When tetragonal yttrium silver germanide (YAg6Ge2) (P4/mmm, tetragonal) is calculated with r2SCAN, the mean Bader charge (Y) is 1.73 e, the mean Bader charge (Ag) is -0.08 e and the mean Bader charge (Ge) is -0.62 e. When cubic potassium tantalum aluminum oxide (K2TaAlO6) (Fm-3m, cubic) (-4.5% uniaxial strain along [001]) is calculated with PBEsol, the density of states within about 0.2 eV of the Fermi level is 0.612 states/eV per atom, the energy relative to the unstrained cell is 23.27 meV/atom and the uniaxial stress, positive in tension is -15.08 GPa. When orthorhombic La4SbSe2Si (Imma, orthorhombic) (on the lattice of La4SiSbTe2) is calculated with PBEsol, the density of states within about 0.4 eV of the Fermi level is 0.427 states/eV per atom. We ran r2SCAN on orthorhombic magnesium rhodium boride (Mg2Rh2B) (Cmce, orthorhombic) and found that its resistivity at 300 K of a square wire 8 nm wide in r2SCAN is 20.3 μΩ cm. We ran r2SCAN on hexagonal PZr (P6_3/mmc, hexagonal) and found that its bulk modulus is 142 GPa. When monoclinic Ba2MgAl2 intermetallic (C2/m, monoclinic) is calculated with r2SCAN, the resistivity times mean free path along worst axis is 46.6 ×10⁻¹⁶ Ω m². When a (01-12)-oriented surface of rhombohedral gold scandium oxide (AuScO2) (R-3m, rhombohedral) (top layer O, then AuSc, from the bulk band edges) is calculated with r2SCAN, the surface electron affinity is 2.85 eV. When rhombohedral AgIn3 intermetallic (R-3m, rhombohedral) is calculated with r2SCAN, the electrons per atom (filled shells, Ag 4d) is 9.8, the band centre from the Fermi level (filled shells, Ag 4d) is -5.18 eV, the electrons per atom (filled shells, In 5s) is 1.3, the band centre from the Fermi level (filled shells, In 5s) is -5.00 eV, the electrons per atom (filled shells, In 5p) is 1.9 and the band centre from the Fermi level (filled shells, In 5p) is -3.52 eV. When rhombohedral lanthanum rhodium iridium nitride (La6RhIr2N) (R3, rhombohedral) is calculated with r2SCAN, the volume is 28.0 Å³ per atom. When monoclinic SSe2 (C2, monoclinic) is calculated with r2SCAN+rVV10 and r2SCAN (remark: signs depend on the cell's orientation), the piezoelectric stress coefficient (e34) is 0.15 C/m² and the piezoelectric stress coefficient (e36) is 0.03 C/m². When A15 Nb3Sn (Pm-3n, cubic) (+0.8% uniaxial strain along [001]) is calculated with MACE-MPA-0 (machine-learned potential), the volume is 19.1 Å³ per atom. When unstrained Nb3Sn (Pm-3n) is measured, the volume is 18.49 Å³/atom (diffraction). When triclinic BLaN2 (P-1, triclinic) is calculated with r2SCAN, the distance to the next valence band is 0.13 eV. When cubic ScMo2Al intermetallic (F-43m, cubic) is calculated with r2SCAN, the colour CIELAB (L*) is 75, the colour CIELAB (a*) is 7, the colour CIELAB (b*) is -2 and the colour CIELAB (C*) is 7. When triclinic nickel gallium telluride (NiGa2Te4) (P1, triclinic) (at 600 K) is calculated with r2SCAN+rVV10, the frequency below which heat is carried (50%) is 35 cm-1 and the frequency below which heat is carried (90%) is 65 cm-1. When monoclinic magnesium tantalum nitride (Mg2TaN3) (P2_1/c, monoclinic) is calculated with r2SCAN, the binding energy of a hydrogen-like donor is 5.0 meV, the orbital radius of a hydrogen-like donor is 35.0 Å and the static permittivity that screens a point charge is 40.8. When the Be–Mn complex (Be_Ga–Mn_Ga) in wurtzite GaN is calculated with HSE06, the net spin moment (charge +1) is 2 μB, the net spin moment (charge 0) is 3 μB, the net spin moment (charge -1) is 4 μB and the net spin moment (charge -2) is 5 μB.